First-principles data

crystal & space group & case & observed & method & remark & mean atomic volume [Å³/atom] \\
\hline
TlRbGeI$_{4}$ & I4mm, #107 & - & - & r²SCAN+rVV10 & - & 42.1 \\
AgInTe2O8 & C2/m & +3% biaxial strain in the (001) plane & - & PET-MAD-S 1.6 (machine-learned potential) & doubtful: it relaxed to a cell whose proportions differ from the given one's by over 8% & 16.4 \\
Rb3ZrTe3 & C2/m & - & - & r²SCAN+rVV10 & - & 43.1 \\
BaNaP$_{3}$O$_{9}$ & P2$_{1}$2$_{1}$2$_{1}$, #19 & - & volume = 14.02 Å³/atom (diffraction) & MS2 & - & 14.1 \\
Au4SbPBi2 & I-4 & - & - & MACE-MPA-0 (machine-learned potential) & - & 25.8 \\
KNaCu2Se2 & P-3m1 & - & - & DFT (PBEsol) & - & 21.6 \\
ScAs$_{0.5}$S$_{0.5}$ & Fm-3m, #225 & random substitutional alloy & - & r2SCAN meta-GGA & - & 19.1 \\
Ru$_{3}$Hf$_{3}$GeSi$_{2}$ & P-62m, #189 & - & - & r2SCAN meta-GGA & - & 15.8 \\
Pd7AuSb2 & I4/mmm & - & - & r2SCAN meta-GGA & - & 17.7 \\
InSn2S4 & Cmmm & - & - & r2SCAN meta-GGA & - & 24.2 \\
ZnTi$_{2}$N MAX phase & - & (0001)-plane biaxial strain: -1% & - & TM & - & 12.8 \\
Y2RhB6 & Pbam & - & - & r2SCAN meta-GGA & - & 10.8 \\
GaNi$_{5}$Mn$_{2}$ & I4/mmm, #139 & - & - & r2SCAN meta-GGA & - & 11.5 \\
ordered InTe$_{0.25}$Se$_{0.25}$S$_{0.5}$ & Cm, #8 & - & - & PET-OMat-S+D3(BJ) (machine-learned potential) & - & 29.7 \\
half-Heusler yttrium platinum antimonide & - & - & volume = 23.05 Å³/atom (diffraction) & r2SCAN meta-GGA & - & 23.8 \\
Ti$_{4}$CSb$_{2}$N & P-3m1, #164 & - & - & PET-OMAD-S (machine-learned potential) & - & 14.3 \\
Sn$_{2}$CaS$_{3}$ & P2$_{1}$/m, #11 & - & - & r2SCAN meta-GGA & - & 25.1 \\
Hf$_{3}$Ge$_{2}$ & P4/mbm, #127 & - & - & r2SCAN meta-GGA & - & 18.7 \\
Rh$_{3}$Ti$_{2}$Hf$_{3}$ & Immm, #71 & - & - & r2SCAN meta-GGA & - & 17.2 \\
ordered K$_{1.5}$Rb$_{0.5}$Se$_{0.5}$Te$_{0.5}$ & R3m, #160 & - & - & DFT (PBEsol) & - & 41.7 \\
Fe2Ni & Immm & - & - & r2SCAN meta-GGA & - & 11.6 \\
CsAuNH$_{3}$ & C2/c, #15 & - & - & r2SCAN meta-GGA & - & 18.0 \\
NaBa2O6At & Fm-3m & - & - & r2SCAN meta-GGA & - & 15.3 \\
ScHfAl & P63/mmc & - & - & r2SCAN meta-GGA & - & 20.4 \\
Bi$_{2}$InCa$_{3}$N & Immm, #71 & - & - & r²SCAN+rVV10 & - & 25.4 \\
In6PAs4Sb & Pmm2 & - & - & DFT (PBEsol) & - & 28.8 \\
Hf$_{2}$ScCa$_{3}$As$_{6}$ & C2/m, #12 & - & - & r2SCAN meta-GGA & - & 22.9 \\
Sn$_{2}$PdNi$_{2}$ & P3m1, #156 & (0001)-plane biaxial strain: +1.5% & - & DFT (PBEsol) & - & 16.4 \\
CoMnYP$_{2}$ & I-4m2, #119 & - & - & r2SCAN meta-GGA & - & 13.9 \\
TiTa$_{4}$C$_{2}$N$_{3}$ & P3m1, #156 & - & - & r2SCAN meta-GGA & - & 10.9 \\
AuTa$_{3}$ & P4/mmm, #123 & - & AuTa3 (Pm-3n): volume = 17.78 Å³/atom (diffraction) & HSE06 hybrid DFT & - & 17.8 \\
MoSnS$_{2}$Te$_{2}$ & P-6m2, #187 & - & - & DFT-LDA & - & 22.0 \\